DFT results

DFT-r2SCAN gives In₄RuNiSr₂ (space group Amm2) a Re(ε) at 633 nm of -2.1 and an imaginary part of the dielectric function at 633 nm of 13.

rev-vdW-DF2 gives GeAs₄S₇ (space group P3̄m1) an average electron effective mass of 0.24 m_e.

r²SCAN+rVV10 with HSE06 band edges gives the PbBi₂Te₄/ZrSe₂ vdW heterojunction (remark: this method failed a lab check: barrier for holes) a valence-band offset (bottom layer minus the top layer) of -0.336 eV.

DFT-r2SCAN gives Pt₉Y₂Sr (space group R3̄m) a mean Bader atomic volume of strontium of 16.8 Å^3, a mean Bader atomic volume of yttrium of 14.6 Å^3 and a mean Bader atomic volume of platinum of 19.7 Å^3.

DFT-HSE06 gives 4H-carborundum a calculated band gap of 3.18 eV. Experiment gives it a band gap of 3.26 eV (4H polytype).

DFT-PBEsol gives γ-Sr₂GeSe₄ (-1.5% isotropic strain within the (001) plane) a minimum optical phonon frequency ω_min at the Γ point (imaginary modes negative) of 38.83 1/cm, an ε_∞ (isotropic average) of 6.622 and a mean long-wavelength refractive index of 2.573.

DFT (LDA) gives Se (space group C2221) (-3% uniaxial strain along [010]) (remark: doubtful: it relaxed to a cell whose proportions differ from the given one's by over 8%) a volume per atom of 24.8 A^3/atom. Experiment gives unstrained Se (P21/c) a volume of 29.25 Å³/atom (150 K, diffraction).

DFT-r2SCAN gives Ga₉Rb₂Fr (space group I4̄m2) a m_e* (DOS) of 1.1 m_e, an electron effective density of states (Nc) at 300 K of 3e+19 cm⁻³, an energy offset of the second conduction band from the first of 0.51 eV, a hole effective mass m_h* of 0.25 m_e, a m_dh* of 2.3 m_e and a valence-band effective DOS at 300 K of 8.9e+19 cm⁻³.

r²SCAN+U gives HfNi₃O₅ (space group Cmcm) a net spin moment of 0.00 μB per atom.

DFT-r2SCAN predicts that scheelite erbium vanadate has a vibrational Helmholtz energy A_vib at 50 K of 72 meV per atom, a vibrational Helmholtz energy A_vib at 100 K of 71 meV per atom, a vibrational Helmholtz energy A_vib at 200 K of 62 meV per atom, a vibrational Helmholtz energy A_vib at 298 K of 46 meV per atom, a vibrational Helmholtz energy A_vib at 600 K of -38 meV per atom and a vibrational Helmholtz energy A_vib at 1000 K of -203 meV per atom.

DFT-HSE06 predicts that SnSi₂As₄ (space group P4̄2m) has a calculated E_g^dir of 0.49 eV, a calculated energy gap including spin-orbit interaction of 0.31 eV and a calculated minimum direct band gap with spin-orbit coupling of 0.44 eV.

DFT-r2SCAN gives AcVO4 (space group Pnma) (no spin) a density of 6.61 g/cm³ and a cohesive energy of 6.52 eV atom⁻¹.